First-principles data

When a (101)-oriented film of Co2Fe6N (thickness ≈ 8 Å, indices referred to the ordered cell, Ni substituted for the outermost Co) is calculated with r2SCAN, the E_vac − E_F is 4.73 eV.
We ran LDA on stannite ZnCu2GeSe4 and found that its V/N is 20.7 Å³/atom. Experimentally, ZnCu2GeSe4 (I-42m) has a volume of 21.73 Å³/atom (diffraction).
When rhombohedral Ni14MgY3 [R3m, No. 160] is calculated with r2SCAN, the Bader volume averaged over Y sites is 14.1 Å^3, the Bader volume averaged over Mg sites is 5.9 Å^3 and the Bader volume averaged over Ni sites is 13.9 Å^3.
We ran r2SCAN on trigonal ZnPd2Y3 [P-3m1, No. 164] and found that its lattice constant a is 4.975 Å and its c-axis lattice parameter is 12.21 Å.
When orthorhombic ZnDyCsTe3 [Cmcm, No. 63] (for T = 300 K) is calculated with r²SCAN+rVV10, the median v_g of heat-carrying phonons along the direction of lowest κ is 0.70 km s⁻¹ and the median lifetime of heat-carrying phonons along the direction of lowest thermal conductivity is 15 ps.
We ran OFR2 on monoclinic SnCuAgTe3 [P2_1/m, No. 11] and found that its E_form is -0.09 eV/atom.
When orthorhombic TiLa3Se6 [Cmc2_1, No. 36] is calculated with r2SCAN, the magnetic transition temperature (MFA) is 15 K, the paramagnetic Curie–Weiss temperature is 15 K, the bandwidth of spin-wave excitations is 12 meV and the exchange stiffness is 0.09 pJ/m.
When monoclinic ordered Hg0.6Zn0.4Se [Cm, No. 8] is calculated with HSE06, the calculated smallest valence-to-conduction band gap at the same k-point is 0.630 eV.
We ran r²SCAN+rVV10 on tetragonal NbRb2Br4Cl2 [I4/mmm, No. 139] and found that its distance between the nearest niobium and chlorine atoms is 2.37 Å, its distance between the nearest niobium and bromine atoms is 2.61 Å and its distance between the nearest rubidium and bromine atoms is 3.60 Å.
We ran r2SCAN on tetragonal GaIn2PSb2 [P-4m2, No. 115] and found that its lowest Γ-point phonon frequency excluding acoustic modes (imaginary reported as negative) is 35.54 1/cm.
When orthorhombic Pt3Te2 [Cmcm, No. 63] is calculated with r2SCAN, the total magnetic moment per atom is 0.00 μB per atom.
We ran PBEsol on Fe13Ni [Amm2] (-1.5% biaxial strain in the (100) plane) (remark: doubtful) and found that its maximum first-shell Fe–neighbour separation r_max is 2.446 Å and its out-of-plane strain ε_⊥ for the (100) orientation is 0.631 %.
We ran HSE06 on zircon-type HoAsO4 (remark: 4f levels left out) and found that its calculated bandgap is 6.12 eV.
When orthorhombic AlIn2As3 [Cmc2_1, No. 36] is calculated with r²SCAN+rVV10, the theoretical density is 5.10 g/cm³, the E_compound − E_competing phases is 6 meV/atom and the cohesive energy E_c is 3.47 eV/atom.
We ran HSE06 + SOC on conduction electrons in orthorhombic TiPb3O6 [Cmc2_1, No. 36] and found that its peak relaxation-time-normalized power factor at room temperature is 3.3 ×10¹⁰ W/(m K² s), its peak relaxation-time-normalized power factor at 600 K is 8.1 ×10¹⁰ W/(m K² s) and its peak relaxation-time-normalized power factor at 900 K is 11 ×10¹⁰ W/(m K² s).
When conduction electrons in orthorhombic WSr2O5 [Pnma, No. 62] is calculated with HSE06 + SOC, the peak relaxation-time-normalized power factor at room temperature is 19 ×10¹⁰ W/(m K² s), the peak relaxation-time-normalized power factor at 600 K is 28 ×10¹⁰ W/(m K² s) and the peak relaxation-time-normalized power factor at 900 K is 32 ×10¹⁰ W/(m K² s).
We ran r2SCAN on Y2RuNiZn [Imm2] (-1% biaxial strain in the (001) plane) and found that its lowest Γ-point phonon frequency excluding acoustic modes (imaginary reported as negative) is 91.30 1/cm.
We ran r²SCAN+U on triclinic W2NiLi2O8 [P-1, No. 2] (for T = 600 K) and found that its single-grain lattice thermal conductivity κ_l (a axis, 100 nm grain) is 2.6 W/(m·K), its lattice contribution to the thermal conductivity along b within one grain of size 100 nm is 2.4 W/(m·K) and its grain-interior phonon thermal conductivity parallel to c at 100 nm grain size is 2.4 W/(m·K).
We ran PET-OMat-S (machine-learned potential) on triclinic Zn2SnPbPBi2Sb [P1, No. 1] (superlattice with a 1 + 1 repeat) and found that its Voigt–Reuss–Hill shear modulus is 16.93 GPa, its modulus of elasticity (Hill average) is 44.29 GPa, its largest normal-mode wavenumber at the simulation cell's Brillouin-zone center is 305.6 1/cm, its polycrystalline Poisson's ratio ν (Hill average) is 0.308, its polycrystalline longitudinal elastic wave velocity v_l is 3.042 km s⁻¹ and its polycrystalline transverse sound velocity is 1.602 km s⁻¹.
We ran r2SCAN on orthorhombic AlPdSm [Pnma, No. 62] and found that its theoretical density is 7.65 g/cm³, its E_compound − E_competing phases is -46 meV/atom and its density of states at the Fermi energy is 0.47 per eV per atom.
We ran BEEF-vdW on L12 InAg3 (uniaxial strain ∥ [111]: +0.5%) (remark: doubtful: the k-mesh, or the interpolation on it, may be too coarse; without LO-TO splitting) and found that its highest Γ-point phonon frequency is 134 1/cm.
We ran r2SCAN on DyNiAl4 [Cmcm] and found that its interband imaginary permittivity ε″ at 3 eV is 18 and its interband imaginary permittivity ε″ at 5 eV is 8.2.
When trigonal Si5C [P3m1, No. 156] (P = 2 GPa) is calculated with HSE06, the lowest Γ-point phonon frequency excluding acoustic modes (imaginary reported as negative) is 105.3 1/cm.
When orthorhombic InZn10Ca [Pmmm, No. 47] is calculated with r2SCAN, the unscreened Drude plasma frequency ħω_p is 6.47 eV, the smallest eigenvalue of the unscreened plasma frequency tensor is 5.89 eV, the lowest volume plasmon energy E_p is 11.68 eV, the −ε′/ε″ (633 nm) is 0.91, the fraction of incident sunlight absorbed by an opaque specimen is 22 % and the daylight transmittance of a 10 nm film is 16 %.